First-principles data

- B₂NP in I-42d, tetragonal, under biaxial strain of +1.5% in the (110) plane: HSE06@PBE computed direct gap E_g,dir 3.288 eV
- AlH3 in R-3c, at 4.5 GPa: GW (G0W0@PBE) computed direct gap E_g,dir 5.117 eV; vs experiment: AlH3 (R-3c) at ambient pressure: optical gap 3.72 eV (powder, UV-vis diffuse reflectance absorption edge)
- BaMg₂Sb₂ in P-3m1, trigonal: HSE06 hybrid DFT computed direct gap E_g,dir 2.197 eV
- NbS₂Se₄TaW in Cm, monoclinic, two-dimensional crystal, 1 ML: PBE+D3(BJ) computed direct gap E_g,dir 0.309 eV